## La2AgScTe5 in Cmc21
r2SCAN+rVV10 results
centre of gravity of the occupied Sc 3d states with respect to the top of the valence band: -2.52 eV
5s orbital population per Te atom (occupied states): 1.7
centre of gravity of the occupied Te 5s states with respect to the top of the valence band: -11.22 eV
5p orbital population per Te atom (occupied states): 4.6
centre of gravity of the occupied Te 5p states with respect to the top of the valence band: -2.78 eV

## Ca2SeS in R-3m
r²SCAN results
temperature coefficient of the valence band edge at 300 K (fixed lattice): 0.23 meV/K
shift of the valence band top due to zero-point vibrations in a fixed cell: 78 meV
electron–phonon renormalisation of the valence band maximum at 300 K with fixed lattice parameters: 120 meV

## ThTi2O6 in C2/m
r²SCAN results
atomic volume: 12.9 Å³ per atom
lab value: volume = 12.86 Å³/atom (diffraction)

## Y6GeS5 in C2/m
r²SCAN results
4d-projected local density of states at the Fermi level per eV per yttrium atom: 0.58
4s-projected local density of states at the Fermi level per eV per germanium atom: 0.003
4p-projected local density of states at the Fermi level per eV per germanium atom: 0.14
3p-projected local density of states at the Fermi level per eV per sulfur atom: 0.065

## a-Te65Sb19S16
r2SCAN with HSE06's shift results
remark: a learned potential made the glass
index of refraction at 1550 nm: 4.567

## Tl2MnPaS4 in P2/m
r²SCAN results
absolute local spin moment on Mn including SOC: 4.34 μB
absolute local spin moment on Pa including SOC: 0.45 μB

## V2O5 in Pnma, N_O, crystallographic site 4c, frac. coords. [0.07, 0.25, 0.54]
r2SCAN+rVV10 with HSE06 band edges results
remark: further charges may be stable
photoluminescence linewidth at 300 K for recombination of a valence-band hole with the defect in charge state -1: 0.57 eV

## Mn2AuTe6 in Pnnm
r²SCAN results
G-modulus: 19 GPa
tensile modulus: 47 GPa

## fcc Pt(100)/h-YInO3(10-10)
r2SCAN+rVV10 results
shortest interatomic distance across the interface: 2.05 Å
interface dipole: 1.84 eV

## Hf3RhPd2Al3 in P-62m
r²SCAN results
5d-projected local density of states at the Fermi level per eV per hafnium atom: 0.87
4d-projected local density of states at the Fermi level per eV per rhodium atom: 0.44
4d-projected local density of states at the Fermi level per eV per palladium atom: 0.22
3p-projected local density of states at the Fermi level per eV per aluminum atom: 0.41

## Zr6ScGa2P3 in C2/m
PBEsol results
remark: without LO-TO splitting
highest-frequency Γ mode without LO–TO splitting: 433 cm-1

## BiSc(BO3)2 in R-3
r²SCAN results
bulk modulus B: 151 GPa